[r²SCAN] CaSnO3 (Cmcm): band gap pressure coefficient = 53.0 meV/GPa, calculated dE_g/d ln V = -7.85 eV, calculated volume deformation potential of the minimum direct band gap = -7.85 eV, bulk modulus −V(∂P/∂V) = 148 GPa; vs expt.: CaSnO3 (Pnma): bulk modulus 167.2 GPa (powder, ultrasonic interferometry)
[r²SCAN] Sr3Ga3NbSi2O14 (P321): K_0 = 104 GPa
[r2SCAN+rVV10] C12H16N2O12 (P-1): elastic stiffness constant C45 = 12.0 GPa, elastic stiffness constant C46 = 4.7 GPa, elastic stiffness constant C56 = 12.8 GPa
[r2SCAN+U] Ra3MnTa2O9 (P-3m1): maximum local spin magnetic moment μ_spin within a sphere = 4.30 Bohr magnetons
[r2SCAN+rVV10] Tl2CaUSe4 (P2/m): average Bader charge of Tl = 0.56 e, average Bader charge of Ca = 1.49 e, average Bader charge of U = 1.96 e, average Bader charge of Se = -1.14 e
[r²SCAN] K2LaNpO6 (Fm-3m): average atomic basin volume of potassium from Bader analysis = 19.7 Å3, average atomic basin volume of lanthanum from Bader analysis = 18.6 Å3, average atomic basin volume of neptunium from Bader analysis = 13.1 Å3, average atomic basin volume of oxygen from Bader analysis = 16.4 Å3
[r²SCAN] Cs2AgNpO6 (I4/mmm): energy separation between the two highest valence bands = 0.14 eV
[r²SCAN] Ag3Pb4F12 (Im-3): on-site magnetic moment m_Ag = 0.19 Bohr magnetons, on-site magnetic moment m_F = 0.03 Bohr magnetons
[r²SCAN] Rb2Zn3S4 (Ibam), neutral sulfur vacancy (V_S), 36-atom cell: calculated largest E_g near the Fermi energy = 2.810 eV, calculated gap between the highest occupied and lowest unoccupied levels = 2.810 eV
[r²SCAN] allabogdanite (Fe2P): calculated energy band gap = 0.00 eV; vs expt.: Fe2P (P-62m): band gap 0 eV (metallic, no gap)
[r2SCAN+rVV10] TiAl(110)/LaSeF(10-10) junction: shortest film–substrate distance = 1.98 Å, interface dipole potential step ΔV = 0.47 eV
[MACE-MPA-0 (machine-learned potential)] Ta5Ru3 (P4/mmm) (remark: without LO-TO splitting): ω_max(Γ) = 178 cm^-1
[r²SCAN] V7Co (Im-3m): largest site-resolved magnetic moment = 1.05 Bohr magnetons, magnetization = 0.10 T, absolute value of the spin polarization at E_F = 38 %, lowest energy among non-FM spin configurations, referenced to FM = 39 meV per magnetic atom
[r2SCAN + spin-orbit coupling] GaSnSbO6 (P-31c), holes (remark: The holes are so heavy that they may hop rather than move in bands, which the calculation assumes): peak relaxation-time-normalized power factor at 600 K = 45 ×10¹⁰ W/(m K² s), peak relaxation-time-normalized power factor at 900 K = 47 ×10¹⁰ W/(m K² s)
[r2SCAN + spin-orbit coupling] La2HfN2S2 (I4/mmm) (remark: The undoped crystal's own electrons and holes change the coefficient by 10 μV/K or more up to 10¹⁸ per cm³ at 900 K, and the second set's often at heavier doping and lower temperature too. Those values hang on the gap, and on giving electrons and holes the same relaxation time. r2SCAN usually makes a gap too narrow. HSE06 gives these bands a gap of 1.62 eV): Seebeck coefficient at zero doping and 600 K with 1/τ(E) ∝ DOS(E) = 121 μV/K, Seebeck coefficient at zero doping and 900 K with 1/τ(E) ∝ DOS(E) = 139 μV/K
[HSE] CsTaS4 (P21): heat of formation = -1.06 eV per atom
[GGA-PBEsol] HfZrCSe (P-6m2), on the lattice of HfZrCS: average DOS within approximately ±0.2 eV of the Fermi level = 0.163 states/eV per atom
[SCAN] ScBi2Sb (Cmc21): average DOS within approximately ±0.2 eV of the Fermi level = 0.526 states/eV per atom
[r²SCAN] Ca9In4N (I4/m): hyperbolic bandwidth = 0.00 eV, average interband dielectric loss factor ε″ over the 800–2500 nm band = 29
[r2SCAN+rVV10 with HSE06 band edges] CuGaSe2(110) on AlP(110): valence band offset E_v(CuGaSe2) − E_v(AlP) = 0.67 eV
[r²SCAN] Mn4CuGaC2 (P-6m2): plasma frequency ω_p = 1.73 eV, RMS Fermi velocity = 2.41 ×10⁵ m/s, ρλ = 42.4 ×10⁻¹⁶ Ω m², minimum plasma frequency = 1.20 eV, maximum plasma frequency = 1.94 eV, resistivity × MFP along the best axis = 32.3 ×10⁻¹⁶ Ω m²
[r²SCAN] La2Ag2Ga3 (C2/m): plasma frequency ω_p = 3.30 eV, RMS Fermi velocity = 3.98 ×10⁵ m/s, ρλ = 19.7 ×10⁻¹⁶ Ω m², minimum plasma frequency = 2.95 eV, maximum plasma frequency = 3.64 eV, resistivity × MFP along the best axis = 16.2 ×10⁻¹⁶ Ω m²
[G0W0@r2SCAN] CaNbO3 (Pnma): quasiparticle band narrowing at the Fermi energy (G₀W₀ on top of r²SCAN) = 8 %, occupied bandwidth from G₀W₀ on top of r²SCAN = 0.94 eV, quasiparticle renormalization factor Z at E_F from G₀W₀ on top of r²SCAN = 0.598
[r2SCAN+rVV10] Os2NBr8 (P-1): absolute local spin moment on Os including SOC = 0.31 Bohr magnetons
[r2SCAN+U] CuCo5O8 (R-3m) (remark: One compound that might be among its lowest competing phases, Cu5Co19O32 (structure by analogy, space group R3m, with 56 atoms in its primitive cell), went uncalculated, so the energy above the hull may be too low): energy above hull (E_hull) = 8 meV/atom
[r2SCAN+rVV10] Er(OH)Se (P21/m): mean atomic volume = 15.9 Å³ per atom
[r²SCAN] Mo2RuPd (I4/mmm): average atomic basin volume of molybdenum from Bader analysis = 13.7 Å3, average atomic basin volume of ruthenium from Bader analysis = 15.8 Å3, average atomic basin volume of palladium from Bader analysis = 15.6 Å3
[r2SCAN shifted to the HSE06 gap] La8MgHf4O20 (Pm): long-wavelength refractive index = 2.16, ε_∞ = 4.68, 589 nm refractive index = 2.12, birefringence Δn at long wavelengths = 0.192, birefringence Δn at 589 nm = 0.582, direct optical absorption onset E_onset at 1 μm⁻¹ = 1.51 eV
[r²SCAN] LaxY1−xVO4 (x = 0.375) (I41/amd), random mixed crystal: mixing enthalpy ΔH_mix = 10.3 meV/atom, interaction parameter Ω = 0.263 eV per shared site, mass density = 4.40 g cm⁻³, relative excess volume V^E/V_Vegard = 0.1 %
[r²SCAN] ZrNbMoIr (F-43m): electron-phonon coupling parameter = 0.174, 300 K electron mean free path = 20.32 nm
[r²SCAN] HfZr2Au4Sn4 (I-42m), 119Sn Mössbauer spectrum: average isomer shift relative to CaSnO3 or SnO2 = 1.69 mm/s
[r2SCAN+rVV10] Tl3Cr2SbSe6 (C2/m): V_zz at the Cr nucleus = 0.44 ×10²¹ V/m², chromium electric field gradient (EFG) asymmetry parameter = 0.53, Cr quadrupolar coupling magnitude = 1.59 MHz, maximum chromium nuclear quadrupole resonance (NQR) frequency = 0.831 MHz, V_zz at the Sb nucleus = -1.67 ×10²¹ V/m², antimony electric field gradient (EFG) asymmetry parameter = 0.42